Reported measurements

| composition | unit-cell volume [Å³], measured |
|---|---|
| Na2CaSiO4 (P213, Z = 4, X-ray diffraction) | 416.3 |
| KHgI3 (Pna21, Z = 4, diffraction) | 936 |
| GePd2 (Fe2P type, P-62m, 9 atoms per cell) | 133 |
| CaRh2O4 (Pnma, Z = 4, diffraction) | 293.5 |
| MgAl2O4 (spinel, Fd-3m, 56 atoms per cell, single crystal, natural crystal, after heating) | 528.5 |
| KVO3 (Pbcm, 20 atoms per cell, diffraction) | 317.3 |
| Ba5Cr5O14 (P-3m1, Z = 1, 295 K, synchrotron powder X-ray diffraction) | 338.9 |
| NbCoTe2 (P21/c, Z = 4, 298 K, diffraction) | 358 |
| CePdPb (P-62m, Z = 3) | 215.3 |
| SiNi2P4O14 (C2/c, Z = 4, 295 K, diffraction) | 977.7 |
| Ni (ccp, Fm-3m, 4 atoms per cell) | 43.39 |
| Na5NpO6 (C2/m, Z = 2, 298 K, diffraction) | 313.8 |
| NdNi4In (MgCu4Sn type, F-43m, Z = 4) | 360.6 |
| Ho7PtI12 (R-3, hexagonal axes, Z = 3, single crystal, 293 K, single-crystal X-ray diffraction) | 2218 |
| Ni3Nb (D022, I4/mmm, 8 atoms per cell) | 97.1 |
| Mg2Ba (C14, P63/mmc, 12 atoms per cell) | 409 |